Calculated properties

TiTa5 [P21/m], (001) surface, 16.0 Å film by PBEsol+DMFT => electronic heat capacity coefficient γ 24.060 mJ/(mol K²)
tetragonal SrCrCuAs2 [I-4m2] by r2SCAN => energy above hull 55 meV/atom, cohesive energy 3.66 eV/atom, states at Fermi level 0.38 per eV per atom, unenhanced Sommerfeld coefficient 4.50 mJ/(mol K²), density 5.71 g/cm³
orthorhombic PdPtZn [Cmmm] by r2SCAN => energy above hull 10 meV/atom, cohesive energy 4.21 eV/atom, states at Fermi level 0.41 per eV per atom, unenhanced Sommerfeld coefficient 2.88 mJ/(mol K²), density 14.15 g/cm³, formation energy with spin-orbit coupling -0.438 eV/atom
monoclinic La4Ag2Au5 [P2/m] by r2SCAN => energy above hull 63 meV/atom, cohesive energy 4.20 eV/atom, states at Fermi level 0.67 per eV per atom, unenhanced Sommerfeld coefficient 17.4 mJ/(mol K²), density 10.41 g/cm³, formation energy with spin-orbit coupling -0.704 eV/atom
MoCo2Pt [I-4m2], (100) surface, 5.5 Å film by PBEsol+DMFT => electronic heat capacity coefficient γ 61.68 mJ/(mol K²)
Li3Ni2PdO6 [C2/m] by r²SCAN+U => energy above hull 14 meV/atom, states at Fermi level 0.29 per eV per atom, unenhanced Sommerfeld coefficient 8.2 mJ/(mol K²), density 5.29 g/cm³
monoclinic La11Ni4Sn6 [C2/m] by r2SCAN => energy above hull 6 meV/atom, cohesive energy 4.59 eV/atom, states at Fermi level 0.48 per eV per atom, unenhanced Sommerfeld coefficient 23.7 mJ/(mol K²), density 6.60 g/cm³, formation energy with spin-orbit coupling -0.716 eV/atom
Sr13Mg2 [P-1] by r2SCAN => energy above hull 30 meV/atom, cohesive energy 1.78 eV/atom, states at Fermi level 0.82 per eV per atom, unenhanced Sommerfeld coefficient 29.1 mJ/(mol K²), density 2.54 g/cm³
cubic BaBi4Cu3O12 [Im-3] by r²SCAN+U => energy above hull 68 meV/atom, states at Fermi level 0.12 per eV per atom, unenhanced Sommerfeld coefficient 5.4 mJ/(mol K²), density 8.31 g/cm³, formation energy with spin-orbit coupling -1.150 eV/atom
tetragonal RuCoNi(110) [I4mm], 10.8 Å film by PBEsol+DMFT => electronic heat capacity coefficient γ 34.35 mJ/(mol K²)
tetragonal barium calcium tungstate (Ba2CaWO6) [I4/m] by r2SCAN => isochoric heat capacity (50 K) 54 J/(mol K), isochoric heat capacity (100 K) 109 J/(mol K), isochoric heat capacity (200 K) 172 J/(mol K), isochoric heat capacity (298 K) 204 J/(mol K), isochoric heat capacity (600 K) 235 J/(mol K), isochoric heat capacity (1000 K) 244 J/(mol K)
monoclinic PdAsSe [P2_1/c] by r2SCAN => energy above hull 19 meV/atom, cohesive energy 3.53 eV/atom, states at Fermi level 0.42 per eV per atom, unenhanced Sommerfeld coefficient 2.97 mJ/(mol K²), density 7.22 g/cm³; vs lab value: PdAsSe (kalungaite, Pa-3): density 7.59 g/cm³ (calculated from X-ray cell, natural mineral)
tetragonal MoPt3 [P4/mmm] by PBEsol+DMFT => electronic heat capacity coefficient γ 8.024 mJ/(mol K²)
orthorhombic ZrWCoSi2 [F222] by PBEsol+DMFT => electronic heat capacity coefficient γ 23.790 mJ/(mol K²)
TiAl3-type TaPd3 by PBEsol+DMFT => electronic heat capacity coefficient γ 3.228 mJ/(mol K²)
V3SbRh12 [Im-3m] by PBEsol+DMFT => electronic heat capacity coefficient γ 28.88 mJ/(mol K²)
monoclinic ScZrCoGe2 [C2/m] by r2SCAN => energy above hull 5 meV/atom, cohesive energy 5.20 eV/atom, states at Fermi level 0.40 per eV per atom, unenhanced Sommerfeld coefficient 4.70 mJ/(mol K²), density 6.71 g/cm³
YRu2P2 [I4/mmm], +2.25% shear strain between [100] and [001] by PBEsol+DMFT => electronic heat capacity coefficient γ 4.745 mJ/(mol K²)
rhombohedral MgMnO2 [R-3m] by a learned potential, quasi-harmonic to first order, at constant pressure, on a structure that the potential relaxed and DFT didn't => heat capacity at constant pressure at 300 K by a learned potential 81.2 J/(mol K)
high-temperature barium metasilicate (BaSiO3) by r2SCAN => density at 300 K 4.35 g/cm³, static bulk modulus 60 GPa, bulk modulus at 0 K 58 GPa, bulk modulus at 300 K 56 GPa, heat capacity at constant pressure at 300 K 89.5 J/(mol K), specific heat at 300 K 0.421 J/(g K); vs lab value: density 4.399 g/cm³ (orthorhombic, 298 K), heat capacity 90 J/(mol K) (298 K, National Bureau of Standards tables value)
Fe2F5·2H2O [C2/c] by r²SCAN+U => vibrational entropy (50 K) 18 J/(mol K), vibrational entropy (100 K) 68 J/(mol K), vibrational entropy (200 K) 168 J/(mol K), vibrational entropy (298 K) 248 J/(mol K), vibrational entropy (600 K) 421 J/(mol K), vibrational entropy (1000 K) 560 J/(mol K)
CoPtCu [I4mm], (100) surface, 4.0 Å film by PBEsol+DMFT => electronic heat capacity coefficient γ 93.42 mJ/(mol K²)
orthorhombic BaLa3Ga4 [Pmmn] by r²SCAN+rVV10, harmonic, at constant volume => harmonic heat capacity at 298 K by r2SCAN 195.2 J/(mol K)
(TiO2)0.81(Nb2O5)0.107(Al2O3)0.083 glass by r²SCAN+rVV10 (remark: a learned potential made the glass) => vibrational entropy at 300 K 2.03 k_B per atom, zero-point energy 76.2 meV/atom